Computed values

With revTPSS, we obtain for Al20LaTi2 [Fd-3m] a longitudinal acoustic velocity (v_L) of 7.44 km s⁻¹, a shear wave velocity of 4.52 km s⁻¹ and a Debye temperature θ_D of 577 K.
Calculations on amorphous Si50K30B13Na7 oxide with r2SCAN+rVV10 (remark: a learned potential made the glass; the cells have voids) yield a longitudinal sound speed c_L of 4.59 km s⁻¹ and a shear wave velocity of 2.58 km s⁻¹.
Calculations on amorphous Si86B7Zn7 oxide with r2SCAN+rVV10 (remark: a learned potential made the glass; the cells have voids) yield a longitudinal sound speed c_L of 5.42 km s⁻¹ and a shear wave velocity of 3.29 km s⁻¹.
When Sr (Fm-3m) is measured, the longitudinal speed of sound is 2780 m/s, or 2.78 km/s (293 K), the transverse speed of sound is 1520 m/s and the Debye temperature is 147 K (low temperature). Calculations on fcc Sr with revPBE+D3 yield a longitudinal acoustic velocity (v_L) of 2.73 km s⁻¹, a shear wave velocity of 1.57 km s⁻¹ and a Debye temperature θ_D of 127 K.
With r2SCAN+rVV10, we obtain for amorphous Si0.84B0.16OxNy (N/(N+O) = 0.52) (remark: a learned potential made the glass) a longitudinal sound speed c_L of 8.24 km s⁻¹ and a shear wave velocity of 4.77 km s⁻¹.
In experiments on C2LaNi (Amm2), the Debye temperature is 445 K (orthorhombic Amm2, calorimetric, low-temperature specific heat). Calculations on C2LaNi [Amm2] with RPBE yield a longitudinal acoustic velocity (v_L) of 5.85 km s⁻¹, a shear wave velocity of 3.36 km s⁻¹ and a Debye temperature θ_D of 454 K.
Calculations on amorphous Si58Al16Ti15B11 oxide with r2SCAN+rVV10 (remark: a learned potential made the glass; the cells have voids) yield a longitudinal sound speed c_L of 5.52 km s⁻¹ and a shear wave velocity of 3.26 km s⁻¹.
When GaSb (F-43m) is measured, the longitudinal speed of sound is 4.3 km/s, the transverse speed of sound is 2.52 km/s and the Debye temperature is 274 K (zincblende, 200 K, calorimetric). With LDA, we obtain for zinc blende GaSb a longitudinal acoustic velocity (v_L) of 4.17 km s⁻¹, a shear wave velocity of 2.41 km s⁻¹ and a Debye temperature θ_D of 261 K.
Measurements on As2CdSn (I-42d) find a transverse speed of sound of 2.06 km/s and a Debye temperature of 228 K (chalcopyrite, ceramic, calorimetric, heat capacity). With optB86b-vdW, we obtain for chalcopyrite As2CdSn a longitudinal acoustic velocity (v_L) of 3.83 km s⁻¹, a shear wave velocity of 2.02 km s⁻¹ and a Debye temperature θ_D of 218 K.